Calculated properties

rhombohedral TlTa(BO$_3$)$_2$ (#167); r2SCAN; total magnetic moment per atom 0.00 μB per atom
rhombohedral thallium cobalt oxide (TlCoO$_2$) (#155); r2SCAN; average volume per atom 15.5 A^3/atom
YGaN2 (P-4m2), +0.75% biaxial strain in the (110) plane; PBEsol; Poisson's ratio from the Hill-averaged bulk and shear moduli 0.388; aggregate compressional wave velocity V$_P$ 5.789 km/s; speed of sound (shear waves, polycrystal) 2.474 km/s; Debye characteristic temperature from elastic data 341.3 K
tetragonal intermetallic MoFe$_4$Al$_8$ (#139); r2SCAN; total magnetic moment per atom 0.47 μB per atom
NiGaSi (I4/mmm); r2SCAN; average volume per atom 13.9 A^3/atom
monoclinic hafnium tantalum niobium carbide (HfTa$_2$Nb$_2$C$_5$) (#8); PBEsol; formation energy per atom -0.74 eV per atom
hexagonal intermetallic Rh$_3$Ni (#187); LDA; average volume per atom 12.6 A^3/atom
monoclinic potassium tin chloride (K$_2$SnCl$_6$) (#14), ε$_{biax}$ = +1.6% in the (010) plane; r2SCAN; calculated smallest direct gap 3.429 eV
zinc-blende ZnSe (F-43m), -2.4% uniaxial strain along [001], other dimensions held; Stillinger-Weber (force field); energy relative to the unstrained structure 3.828 meV/atom; uniaxial stress (+ tensile, − compressive) -2.279 GPa
monoclinic manganese boride (Mn$_3$B$_{10}$) (#10); r2SCAN; calculated VBM–CBM gap 0.00 eV
δ′-NbN (P63/mmc); PBEsol (remark: without LO-TO splitting); highest-frequency Γ mode without LO–TO splitting 662 1/cm
rhombohedral iron vanadium oxide (Fe$_5$V$_3$O$_{12}$) (#146); r2SCAN+U; crystallographic density D$_x$ 5.11 g/cc; formation energy with respect to competing phases 4 meV/atom
KPa2As3 (P-3m1), (0001) surface; PBE; E$_{surf}$ 0.45 J/m^2
rhombohedral lithium aluminum boride (LiAlB$_2$) (#160); r2SCAN; formation energy per atom -0.15 eV per atom
LiH2F3 (P3121); PBE; crystallographic density D$_x$ 1.62 g/cc; formation energy with respect to competing phases 22 meV/atom; cohesive energy 3.63 eV per atom
antifluorite Na$_2$Se (#225), ε$_{biax}$ = +1% in the (111) plane; PBE0@PBE; calculated VBM–CBM gap 3.58 eV
Li3Pb (Fm-3m); derived from r2SCAN and from Eliashberg theory (on PBEsol's linear response); superconducting thermodynamic critical field B$_c$ at T = 0 K 4 mT
TaNbSe (P4/nmm); r2SCAN+D4; spin polarization of the current (negative for minority spin) 0.0 %; √⟨v_F²⟩ 3.42 10⁵ m/s; lowest plasma frequency ω$_p$ along any direction 2.20 eV; largest principal plasma frequency 3.42 eV; product of bulk resistivity and electron mean free path 20.4 10⁻¹⁶ Ω m²; ρ$_{0λ}$ along the optimal transport axis 17.1 10⁻¹⁶ Ω m²
tetragonal intermetallic BaNi$_2$Sn$_2$ (#139); r2SCAN; average volume per atom 23.4 A^3/atom
L12 Pt3Sn (Pm-3m), +1% biaxial strain in the (001) plane; PBEsol; average volume per atom 16.2 A^3/atom [observed: unstrained Pt3Sn (Pm-3m): volume = 16.00 Å³/atom (diffraction)]
Na2UO4 (Pbam); r2SCAN; crystallographic density D$_x$ 5.97 g/cc; formation energy with respect to competing phases -28 meV/atom; cohesive energy 5.53 eV per atom [observed: Na2UO4 (orthorhombic, Fmmm): density = 5.51 g/cm³]
CaMgS2 (P63mc); r2SCANh; calculated VBM–CBM gap 4.02 eV
triclinic TiTaH$_7$As$_4$O$_{18}$ (#1), start: r²SCAN; G0W0 from r2SCAN; G0W0-corrected r2SCAN minimum direct band gap 6.36 eV; G₀W₀/r²SCAN gap difference E$_g$(direct) − E$_g$(fundamental) 0.03 eV
cubic lithium hydride (LiH) (#225); PBEsol; average volume per atom 7.8 A^3/atom [observed: volume = 8.45 Å³/atom (diffraction)]
cubic intermetallic TaNb$_6$Bi (#200); r2SCAN; average volume per atom 18.8 A^3/atom
tetragonal lanthanum aluminum nitride (LaAlN$_2$) (#122); r2SCAN; average volume per atom 14.1 A^3/atom
ScMoC2 (P63/mmc); r2SCAN; formation energy with respect to competing phases 6 meV/atom; N(E$_F$) 0.70 per eV per atom
cubic intermetallic AgCuAl$_2$ (#225); r2SCAN; density of states within about 0.2 eV of the Fermi energy 0.354 states/eV per atom; average electron speed at the Fermi level 8.653 10⁵ m/s
tetragonal ytterbium aluminum germanide (Yb$_2$AlGe$_2$) (#127); r2SCAN; formation energy per atom -0.71 eV per atom
cubic calcium silicide (Ca$_2$Si) (#225); PBEsol; crystallographic density D$_x$ 2.02 g/cc [observed: Ca2Si (Pnma): density = 2.12 g/cm³ (X-ray)]
orthorhombic intermetallic TiAl$_2$ (#65); PBEsol; bulk elastic modulus 115 GPa
tetragonal intermetallic FeCoPtNi (#123); PBE; density of states within about 0.4 eV of the Fermi energy 0.821 states/eV per atom; spin polarization near the Fermi level -41.74 %; maximum site-projected spin moment 2.877 Bohr magnetons